Calculated properties

ordered Sr0.5Ca0.5O (#123) / DFT-r2SCAN / B0: 103 GPa
Cd2AgTlCl8 (#10) / r2SCAN+rVV10 shifted to the HSE06 gap / static refractive index n(0): 2.00 / high-frequency relative permittivity: 3.99 / index of refraction at 589 nm: 2.13 / long-wavelength birefringence: 0.071 / birefringence at a wavelength of 589 nm: 0.055 / threshold energy for direct absorption of 1 per micrometer: 2.20 eV
Sn2Nb3Ti3 (#155) / DFT-r2SCAN (remark: metallic, and in good metals electrons carry most of the heat) / B/G: 3.79 / speed of sound (longitudinal): 5.08 km/s / transverse sound velocity: 2.24 km/s / average sound velocity: 2.53 km/s / Debye temperature θD: 286 K / minimum phonon thermal conductivity: 0.77 W/(m·K)
Sr3As2 (#164) / r2SCAN+rVV10 / convex hull distance ΔE_hull: 26 meV per atom / cohesive energy Ec: 3.72 eV per atom / D_calc: 4.24 g/cc
ScIn2Ga (P4/mmm) / DFT-r2SCAN / energy width ΔE of the hyperbolic window: 0.00 eV / average interband dielectric loss factor ε″ over the 800–2500 nm band: 32
hexagonal La2O3 / RPBE / C33: 122 GPa / C44: 49.4 GPa / C66: 37.0 GPa
AgHSe (#39), +2% biaxial strain parallel to (100) / r2SCAN+rVV10 / energy difference ΔE with respect to the unstrained lattice: 1.365 meV per atom / direction-averaged in-plane stress σip (positive for tension): 0.511 GPa
CaCuSn (Imm2) / DFT-r2SCAN / 3d orbital population per Cu atom (occupied states): 9.8 / occupied Cu 3d band centre relative to EF: -2.97 eV / 5s orbital population per Sn atom (occupied states): 1.6 / occupied Sn 5s band centre relative to EF: -7.47 eV / 5p orbital population per Sn atom (occupied states): 3.8 / occupied Sn 5p band centre relative to EF: -2.27 eV
Au3MgBa2Sb4 (#115) / r2SCAN+rVV10 / R(450 nm): 46 % / R(550 nm): 46 % / R(633 nm): 42 % / R(650 nm): 41 %
URbI4 (#12) / r2SCAN+rVV10 / convex hull distance ΔE_hull: 80 meV per atom / cohesive energy Ec: 3.46 eV per atom / D_calc: 4.84 g/cc / formation enthalpy with spin-orbit coupling: -1.298 eV per atom
Ir3Rh4Co2 (#12) / DFT-r2SCAN / PDOS(EF) of cobalt 3d orbitals per eV per atom of Co: 1.01 / PDOS(EF) of rhodium 4d orbitals per eV per atom of Rh: 0.94 / PDOS(EF) of iridium 5d orbitals per eV per atom of Ir: 0.82
ordered Cs0.75Rb0.25Cl (#65) / r2SCAN+rVV10 / frequency of the highest phonon mode: 167 cm^-1 / ωLO,max at Γ: 167 cm^-1 / average phonon frequency: 85 cm^-1 / Debye temperature θD from the average phonon frequency: 163 K / largest phonon band gap: 11 cm^-1 / zero-point energy (ZPE): 15.8 meV per atom
AlInSrTe2Se2 (#30) / DFT-r2SCAN / D_calc: 4.695 g/cc / average nearest-neighbour interatomic distance: 2.640 Å / length of lattice vector a: 6.795 Å / b lattice parameter: 8.204 Å / unit-cell edge length c: 8.155 Å / average bond length from Te to its 2 closest atoms: 2.717 Å
perovskite FeTiO3 (Pnma) / r2SCAN+U / calculated band-gap energy: 1.48 eV
Ge, N–Si complex (N(Ge)–Si(Ge)) / DFT-HSE06 (remark: shallow levels aren't counted) / max. stable charge state: 1 e / lowest charge at which the defect is stable: -1 e
InGdCl6 (#5) / r2SCAN+rVV10 / in-plane electron effective mass: 48 m0 / electron effective mass for density of states calculations: 9.5 m0 / effective density of states in the conduction band at room temperature: 7.3e+20 cm⁻³ / energy of the next same-spin conduction band above the lowest conduction band: 0.00 eV / E_CBM(opposite spin) − E_CBM: 0.04 eV / mh*: 2.7 m0
TiMn3Cu2S8 (#166) / DFT-r2SCAN / B0: 88 GPa
cubic antiperovskite Ca3GeO (Pm-3m) / DFT-HSE06 / high-frequency relative permittivity: 12.8 / refractive index n: 3.58 / optical anisotropy Δn: 0.000 / reflectance in the transparent region below the gap: 0.317 / αel: 19.8 Å³ per formula unit
Co2TiMg (#123) / r2SCAN + SOC / orbital moment μL of Co for spins parallel to the c axis: 0.036 Bohr magnetons
AgZnSrBa (#216) / DFT-HSE06 / calculated band-gap energy: 0.00 eV
PtRh2NiSc4 (#166) / DFT-r2SCAN / shear modulus of elasticity: 47.2 GPa / elastic modulus: 127 GPa / Poisson's coefficient ν: 0.35 / D_calc: 7.97 g/cc / bulk modulus (K): 140 GPa / AU: 0.35
AlTaRu2 (#225), temperature: 300 / Boltzmann equation in PET-MAD, on a structure that the potential relaxed and DFT didn't / Tr(κL)/3 at room temperature (BTE, ML interatomic potential): 23.12 W/(m·K) / κL along the highest-κL direction (BTE, MLIP, 300 K): 23.12 W/(m·K) / lattice thermal conductivity along the least conductive direction at room temperature (BTE, machine-learned potential): 23.12 W/(m·K) / lattice thermal conductivity anisotropy ratio κ_max/κ_min at room temperature (BTE, machine-learned potential): 1.00 / isotopically pure mean κL at room temperature (MLIP, BTE): 24.87 W/(m·K) / mean relative phonon linewidth at room temperature (BTE, machine-learning potential): 0.40 %; vs expt.: thermal conductivity 6.7 W/(m K) (polycrystal, 295 K, measured total)
TaTiRu4Rh2 (P4/mmm) / DFT-PBEsol / B0: 287 GPa
C9H6N12S4Zn4 (R3m) / r2SCAN and r2SCAN+rVV10 / high-frequency relative permittivity: 3.19 / refractive index n: 1.79 / optical anisotropy Δn: 0.201 / reflectance in the transparent region below the gap: 0.080 / αel: 45.9 Å³ per formula unit / max. polar LO freq.: 3251 cm^-1
C12H13F3N2O5 (#1) / r2SCAN+rVV10 / bulk modulus (K): 15.4 GPa
Ta (110)/LiTaO3 (10−10) interface / r2SCAN+rVV10 with HSE06 band edges / Ec − EF at the interface: 0.753 eV
ScLiBr4 (#10) / optB88-vdW / frequency of the lowest Γ-point optical mode (negative values denote imaginary frequencies): 70.18 cm^-1
ScTi2N3 (Immm), (010) surface / the study of adsorption in HSE06+D4 (starting from r2SCAN's structures) / ΔE_H* (HSE06+D4): 0.16 eV / ΔE_Cl* (HSE06+D4): -2.08 eV / E_ads(H) − E_ads(Cl) (HSE06+D4): 2.24 eV
ordered Sc0.6Ga0.4N (#12) / PET-MAD-S 1.6 (machine-learned potential) / frequency of the lowest Γ-point optical mode (negative values denote imaginary frequencies): 79.98 cm^-1
Mo6VTa2 (#12) / DFT-r2SCAN / ε2^inter(3 eV): 22 / ε2^inter(5 eV): 18
cubic ScF3, interstitial Cu atom (Cu(i)) / r2SCAN with HSE06 band edges / spectral width of the emission at room temperature (e⁻ capture, initial q = +2): 0.83 eV
BeLuLa3S7 (#173) / DFT-r2SCAN / rms vibrational amplitude of lanthanum along a single axis at T = 0 K: 0.039 Å / rms vibrational amplitude of lutetium along a single axis at T = 0 K: 0.033 Å / rms vibrational amplitude of beryllium along a single axis at T = 0 K: 0.071 Å / rms vibrational amplitude of sulfur along a single axis at T = 0 K: 0.052 Å